Calculated properties

r²SCAN gives KMg4BiAs2 in P4mm, no. 99 an average volume per atom of 27.3 A^3/atom. Measurements on ZnO (P63mc) find a volume of 11.80 Å³/atom (diffraction). LDA+U predicts that wurtzite zinc(II) oxide in P6_3mc, no. 186 has an average volume per atom of 11.5 A^3/atom. GGA-PBEsol predicts that L12 LaTl3 has an average volume per atom of 27.5 A^3/atom. Experiment gives RbAu3Se2 (P-3m1) a volume of 28.17 Å³/atom (diffraction). r²SCANh gives RbAu3Se2 in P-3m1 an average volume per atom of 30.1 A^3/atom. Experiment gives NaCaAlF6 (P321) a volume of 12.95 Å³/atom (diffraction). r²SCAN predicts that NaCaAlF6 in P-6c2, no. 188 has an average volume per atom of 12.8 A^3/atom. r²SCAN+rVV10 gives Rb2AuSb in Cmcm, no. 63 an average volume per atom of 36.5 A^3/atom. GGA-PBE predicts that D022 titanium trialuminide in I4/mmm, no. 139 has an average volume per atom of 15.9 A^3/atom. r²SCAN+rVV10 gives hexagonal Bi2Ge2Te5 in P-3m1 an average volume per atom of 31.1 A^3/atom. r²SCAN+rVV10 predicts that CsSb3Te2 in C2, no. 5 has an average volume per atom of 36.6 A^3/atom. In experiments on unstrained TiB2 (P6/mmm), the volume is 8.59 Å³/atom (diffraction). r²SCAN predicts that AlB2-type titanium diboride in P6/mmm, no. 191 (-1% isotropic strain within the (0001) plane) has an average volume per atom of 8.4 A^3/atom. PET-OMat-S (machine-learned potential) predicts that zinc-blende AlP in F-43m has an average volume per atom of 20.9 A^3/atom. DFT-LDA gives K4HI3 in Pm-3m, no. 221 an average volume per atom of 37.3 A^3/atom. GGA-PBEsol predicts that TaVWC2 in R3m has an average volume per atom of 11.3 A^3/atom. GGA-PBE predicts that Lu2S3 in R-3c has an average volume per atom of 24.0 A^3/atom. Measurements on ZnS (F-43m) find a volume of 19.84 Å³/atom (diffraction). r²SCAN+D3(BJ) gives zinc-blende ZnS in F-43m an average volume per atom of 19.1 A^3/atom. r²SCAN+rVV10 predicts that Al3PS3 in Pmn2_1, no. 31 has an average volume per atom of 21.4 A^3/atom. r²SCAN gives PbHfF6 in Cmme an average volume per atom of 14.0 A^3/atom. GGA-PBEsol gives K2AgAuS2 in C2/c an average volume per atom of 27.3 A^3/atom. PET-OMAD-S (machine-learned potential) predicts that ZrVC2 in P4/mmm, no. 123 has an average volume per atom of 10.8 A^3/atom. Measurements on BN (F-43m) find a volume of 5.91 Å³/atom (diffraction). DFT-LDA predicts that BN in F-43m has an average volume per atom of 5.8 A^3/atom. r²SCAN predicts that ScAlC in P4/nmm, no. 129 has an average volume per atom of 14.2 A^3/atom. In experiments on SrZn5 (Pnma), the volume is 19.59 Å³/atom (diffraction). PET-OMAD-S (machine-learned potential) predicts that SrZn5 in P6/mmm, no. 191 has an average volume per atom of 17.8 A^3/atom. r²SCAN gives Na2TaNbO6 in R3 an average volume per atom of 12.8 A^3/atom. r²SCAN+rVV10 predicts that Li2ZnGeO4 (lithium zinc orthogermanate) in Pc, no. 7 has an average volume per atom of 10.7 A^3/atom. DFT-LDA predicts that Ag2InAu in P4/mmm has an average volume per atom of 17.2 A^3/atom. When Li2MoF6 (P42/mnm) is measured, the volume is 11.21 Å³/atom (diffraction). r²SCAN predicts that trirutile-type Li2MoF6 in P42/mnm has an average volume per atom of 11.0 A^3/atom. r²SCAN+rVV10 gives AuSc2GeTe5 in P2/m (no spin) an average volume per atom of 30.6 A^3/atom. Experimentally, unstrained SrSe (Fm-3m) has a volume of 30.23 Å³/atom (diffraction). optB88-vdW predicts that rock-salt SrSe in Fm-3m (-1.5% biaxial strain in the (001) plane) has an average volume per atom of 30.1 A^3/atom. Experiment gives InI (Cmcm) a volume of 37.35 Å³/atom (diffraction). revPBE predicts that InI (indium monoiodide) in Cmcm, no. 63 has an average volume per atom of 41.5 A^3/atom. In the lab, PdO (P42/mmc) shows a volume of 12.23 Å³/atom (diffraction). SCAN gives tetragonal PdO in P42/mmc an average volume per atom of 12.4 A^3/atom. r²SCAN predicts that Pd6Ge2P in Pnma, no. 62 has an average volume per atom of 14.9 A^3/atom. DFT-LDA predicts that Sc2SeS in P4/mmm, no. 123 has an average volume per atom of 17.8 A^3/atom.